At the DFT (r2SCAN) level, a dilute Al solute in C15 LaNi2 [Fd-3m] (remark: it replaces Ni) shows an enthalpy of dissolution per solute atom at saturation of 0.64 eV, a solute misfit volume of 8.2 Å³ per solute atom and a strongest solute–vacancy binding energy among neighboring sites of 0.29 eV.
According to HSE06+D3, monoclinic GeCl2Br2 [C2/c] (at p = 6 GPa) has a theoretical direct band gap of 4.465 eV.
According to DFT-PBEsol, tetragonal NaGaS2 [I-42d] has a V/N of 22.5 Å³ per atom.
At the r2SCAN+rVV10 level, trigonal Pt2PdSe6 [P-31m] shows an average DOS within approximately ±0.2 eV of the Fermi level of 0.238 states/eV per atom.
According to PET-OMat-S (machine-learned potential), hexagonal Co6ZnGaSi4 [P6/mmm] has a min. optical phonon freq. at Γ (imag. as negative) of 32.30 1/cm.
According to DFT (r2SCAN), Cu19Ge16 [P1] has an avg. Bader charge (Cu) of -0.03 e and an avg. Bader charge (Ge) of 0.04 e.
At the r2SCAN with spin–orbit coupling level, orthorhombic YOF (yttrium oxide fluoride) [Fddd] shows a r2SCAN+SOC band gap of 5.57 eV. In the lab, YOF (R-3m) shows a band gap of 7.2 eV (powder).
According to HSE06 with spin–orbit coupling, holes in rhombohedral UO2F2 (uranium difluoride dioxide) [R-3m] has a peak thermoelectric power factor per relaxation time at room temperature of 7.6 ×10¹⁰ W/(m K² s), a peak thermoelectric power factor per relaxation time at 600 K of 18 ×10¹⁰ W/(m K² s) and a peak thermoelectric power factor per relaxation time at 900 K of 24 ×10¹⁰ W/(m K² s).
At the DFT (r2SCAN) level, Sr2AgFe2N3 [C2/c] shows a G-modulus of 44.0 GPa, a tensile modulus of 112 GPa, a Poisson's ratio σ of 0.27, a mass density of 5.64 g/cc, a K of 81.4 GPa and a universal anisotropy of 0.49.
According to r2SCAN+rVV10, the (010) surface plane of triclinic Bi2AlSe2BrCl4 [P-1] (outermost layer half a plane of Br, subsurface Cl, from the bulk band edges) has a CBM depth below vacuum of 4.97 eV.
According to DFT-PBEsol, orthorhombic Ca3Mg2Ga [Cmmm] has a min. optical phonon freq. at Γ (imag. as negative) of 58.48 1/cm.
According to DFT (r2SCAN), Sb-doped type-B NiSi2/Si(111) interface (Sb on Si site) (incorporated dose: 1.95x10^14 at/cm2) (remark: a nearly equal site gives another shift; the reference site may not be converged; a lone dopant may differ; an idealized interface; this method failed its lab check) has an impurity energy at the interface relative to the Si interior of -0.64 eV, an energy of segregation to the interface from within NiSi2 of -1.46 eV and an E(impurity in NiSi2) − E(impurity in Si) of 0.82 eV.
At the r2SCAN+rVV10 shifted to the HSE06 gap level, monoclinic C10H16BrCuN4S2 [C2/c] shows a threshold energy for direct absorption of 1 per micrometer of 4.22 eV, a theoretical blueshift of the absorption onset from the bandgap of 0.00 eV, a threshold energy for direct absorption of 10 per micrometer of 4.23 eV, a direct absorption coefficient at 589 nm of 0.00 per μm and an ideal solar cell efficiency for a 0.5 μm thick absorber with direct absorption only of 0.0 %.
According to DFT (r2SCAN), tetragonal BaLa2CuO5 [I4/mcm] (remark: has imaginary modes; without LO-TO splitting) has a highest Γ-point phonon frequency of 614 1/cm.
At the r2SCAN+rVV10 level, an amorphous solid of 10.6% BaO, 42.3% Bi2O3, 47.1% SiO2 by moles (remark: a learned potential made the glass; this method failed its lab check; its conductivities tend to be low) shows a κAF at room temperature of 0.447 W m-1 K-1 and a thermal diffusivity (300 K) of 0.234 mm²/s.
At the DFT (r2SCAN) level, the (111) surface of GdB6 [Pm-3m] (ending in 3 B over Gd) shows a vacuum work function of 4.15 eV. Experiment gives GdB6 (Pm-3m) a work function of 2.9 eV.
According to DFT (r2SCAN), Dy3Tl5 [Cmcm] has a C11 of 95.7 GPa, a C12 of 55.7 GPa, a C13 of 43.6 GPa, a C22 of 93.5 GPa, a C23 of 37.4 GPa and a C33 of 99.0 GPa.
According to hybrid DFT (HSE06), Pd5In [P4/mmm] has a min. optical phonon freq. at Γ (imag. as negative) of 70.62 1/cm.
According to r2SCAN+rVV10, monoclinic TaMnTe4 [P2/m] has an average DOS within approximately ±0.2 eV of the Fermi level of 0.386 states/eV per atom, a spin polarization near the Fermi level of 54.49 % and a highest spin magnetic moment among all atomic sites of 3.982 Bohr magnetons.
At the DFT-PBEsol level, orthorhombic Fe4Co2SiGe [Pmn2_1] ((2+2) SL) shows a reflectance at 589 nm of 62.91 %, a refractive index at a wavelength of 589 nm of 3.114, an optical extinction coefficient at a wavelength of 589 nm of 4.081, a refractive index at a wavelength of 193 nm of 1.950 and an optical extinction coefficient at a wavelength of 193 nm of 1.924.
According to DFT (r2SCAN), Ca2Ir2P [C2/c] has an electric field gradient (EFG) Vzz at calcium nuclei of 5.11 ×10²¹ V/m², a quadrupole asymmetry parameter for calcium of 0.74, a Ca quadrupolar coupling constant CQ (absolute value) of 5.04 MHz, a highest NQR transition frequency for Ca of 1.02 MHz, an electric field gradient (EFG) Vzz at phosphorus nuclei of -3.00 ×10²¹ V/m² and a quadrupole asymmetry parameter for phosphorus of 0.33.
According to r2SCAN+rVV10, cubic Cr2SnTe4 [Fd-3m] has a quadrupole asymmetry parameter for tellurium of 0.00.
At the r2SCAN+rVV10 level, monoclinic KMgInCl4 [P2_1/m] shows an energy above the hull (EAH) of 87 meV atom⁻¹, a cohesive energy (E_coh) of 3.36 eV atom⁻¹ and a mass density of 2.63 g/cc.
According to r2SCAN+U, monoclinic AgNiP4O12 [C2/c] has a G-modulus of 31.9 GPa, a tensile modulus of 80.6 GPa, a Poisson's ratio σ of 0.26, a mass density of 3.58 g/cc, a K of 52.7 GPa and a universal anisotropy of 0.97.
At the r2SCAN with HSE06 band edges level, the F_O defect in monoclinic SrBiO3 [P2_1/c] (Wyckoff position 4e at (0.34, 0.04, 0.24), chemical potentials fixed by the host's decomposition products) (remark: further charges may be stable) shows an E_f(q = +1, EF = E_VBM) of 0.24 eV and an E_f(q = -1, EF = E_VBM) of 1.91 eV.
According to TM, CoAgTe4 [P2/m] (at 1 GPa) has an average DOS within approximately ±0.2 eV of the Fermi level of 0.569 states/eV per atom.
According to hybrid DFT (HSE06), the Ag_Zn–H_i complex in zinc-blende ZnS has a total magnetic moment in charge state +1 of 1 Bohr magnetons, a total magnetic moment in charge state 0 of 0 Bohr magnetons and a total magnetic moment in charge state -2 of 0 Bohr magnetons.
At the r2SCAN+rVV10 level, orthorhombic Sr4N2Cl5 [Immm] shows an electron effective mass along c of 4.2 mₑ, a conduction-band effective mass along a of 4.9 mₑ and a conduction-band effective mass along b of 15 mₑ.
According to DFT (r2SCAN), trigonal Pt3Cu2ZnH2 [P-3m1] has a V/N of 11.2 Å³ per atom.
At the rev-vdW-DF2 level, monoclinic Sn3SSe5 [Cm] shows a V/N of 25.8 Å³ per atom.
At the hybrid DFT (HSE06) level, monoclinic In2ZnGeN4 [Pm] shows a theoretical direct band gap of 0.966 eV.
According to DFT-PBEsol, the C_i^0 defect in hexagonal Ti2Nb3CN4 [P-6m2] (40-atom supercell, elemental reference states) has a defect formation energy of -1.18 eV.